compound  symmetry  case  method  result  expt.
In1 Mo2 Sn3  Fmm2  -  DFT (r2SCAN)  lowest Γ-point phonon frequency excluding acoustic modes (imaginary reported as negative) 96.79 cm^-1  -
Si  -  In$_{Si}$-Pt$_{Si}$ complex  hybrid DFT (HSE06)  binding energy for Fermi energy at the valence band edge (isolated defects minus complex) 1.22 eV; binding energy for Fermi energy at mid-gap (isolated defects minus complex) 0.80 eV; binding energy for Fermi energy at the conduction band edge (isolated defects minus complex) 0.36 eV; binding energy for neutral pair from neutral constituents (isolated defects minus complex) 1.24 eV  -
Ca3 Li4 N6 Si2  C2/m  300 K  DFT (r2SCAN)  lattice thermal conductivity κ$_{L}$ of an individual 100 nm crystallite along the a axis 3.8 W m-1 K-1; b-axis lattice thermal conductivity of a single 100 nm grain 3.0 W m-1 K-1; κ$_{L}$ along c in a single 100 nm grain 3.6 W m-1 K-1  -
antifluorite K$_{2}$S  -  -  r2SCAN+rVV10  ⟨V$_{Bader}$⟩(K) 23.8 Å3; ⟨V$_{Bader}$⟩(S) 46.9 Å3  -
O2 Ta1  Pca2$_{1}$  non-spin-polarized  DFT (r2SCAN)  calculated energy gap 0.00 eV  O2 Ta1 (P42/mnm): band gap 0.3 eV (film, spectroscopic ellipsometry)
TaPd5  Cmmm  -  DFT (r2SCAN)  enthalpy of formation -0.40 eV atom⁻¹  -
L11 CoPt  -  -  DFT (r2SCAN)  Co spin moment magnitude (with SOC) 2.08 Bohr magnetons; Pt spin moment magnitude (with SOC) 0.31 Bohr magnetons; net spin magnetisation including spin-orbit coupling 2.22 μB per formula unit  -
C12H12CoN8O2  P21/c  -  r2SCAN+rVV10 shifted to the HSE06 gap  direct absorption onset at α = 1 μm⁻¹ 3.60 eV; calculated onset energy in excess of the band gap E$_{g}$ 0.07 eV; direct absorption onset at α = 10 μm⁻¹ 4.27 eV; α at 589 nm (direct transitions only) 0.00 per μm; ideal solar cell efficiency for a 0.5 μm thick absorber with direct absorption only 0.7 %  -
Ba3 O5 S1 Sc2  P4/mmm  -  DFT (r2SCAN)  conduction-band density-of-states effective mass 0.67 m_0; effective density of states in the conduction band at room temperature 1.4e+19 per cm³; energy separation to the next conduction band 1.46 eV; effective mass of holes 1.5 m_0; m$_{h}$* (DOS) 3.9 m_0; effective density of states in the valence band at room temperature 1.9e+20 per cm³  -
GeSiON2  P21  -  DFT (r2SCAN)  electron effective mass along b 0.41 m_0; effective mass of electrons at an angle of 16° to the crystallographic c axis 0.43 m_0; m$_{n}$* at 16° to the bc-plane normal 0.45 m_0  -
ordered BaRhSn$_{0.5}$Si$_{0.5}$  P4mm  -  r2SCAN+rVV10  shear modulus μ 19.4 GPa; modulus of elasticity in tension 48.0 GPa; ν 0.24; mass density 5.89 g/cm3; bulk modulus under hydrostatic loading 24.6 GPa; universal anisotropic index 3.3  -
Cd1 O4 Pb1 Sr1  P2/m  -  the study of doping limits (r2SCAN, against HSE06's band edges)  depth of the n-type pinning level below the bottom of the conduction band -0.60 eV; p-type pinning level E$_{pin}$ − E$_{VBM}$ 1.45 eV  -
C2 Ga1 Sc4 Zn1 Zr2  I4/mmm  -  hybrid DFT (HSE06)  incompressibility 119 GPa  -
Nb1 Ta1 Zr1  P3m1  -  MACE-MPA-0 (machine-learned potential)  G$_{VRH}$ 21.15 GPa; isotropic Young's modulus in the Voigt–Reuss–Hill (VRH) scheme 60.02 GPa; C$_{11}$ 137.4 GPa; C$_{12}$ 109.7 GPa; C$_{13}$ 109.7 GPa; C$_{33}$ 188.5 GPa  -
C$_{10}$H$_{6}$ClNO  P2$_{1}$/c  -  r2SCAN+rVV10  electron effective mass along b 13 m_0; m$_{e}$* (19° from [10$\bar{1}$]) 19 m_0; m$_{e}$* (11° from [101]) 48 m_0  -
15R-ZnS  R3m  -  r2SCANh  net magnetization 0.00 μ_B/atom  -